DFT results

Experiment gives LiCl (Fm-3m) at ambient pressure a volume of 17.00 Å³/atom (diffraction). rock-salt LiCl (Fm-3m) (at 5 GPa) was studied in DFT (PBE), where its volume equals 15.1 A^3/atom. FO₄STl₃ (P4̄3m) was studied in r2SCAN+rVV10, where its magnetic moment per atom equals 0.00 μB per atom. BiBrCdSe₂ (Pnma) was studied in r2SCAN+rVV10, where its theoretical density equals 6.86 g/cc, its formation energy with respect to competing phases equals -10 meV atom⁻¹ and its energy of cohesion equals 2.84 eV atom⁻¹. Within PBE+D4, alpha-LiAlO2 (R-3m) (at 1.5 GPa) is found to have a calculated band gap of 6.53 eV. Within DFT (PBEsol), Ta2Nb3 (R-3m) is found to have a ρ(300 K) of 19.3 μΩ cm. BaIN₃ (I4/mmm) was studied in HSE06 hybrid DFT, where its calculated band gap equals 4.65 eV. gamma-GeN₄Si₂ was studied in HSE06 hybrid DFT, where its volume equals 8.7 A^3/atom. Within r2SCAN+rVV10, In₃S₄Ta (I4̄3m) is found to have a volume of 26.9 A^3/atom.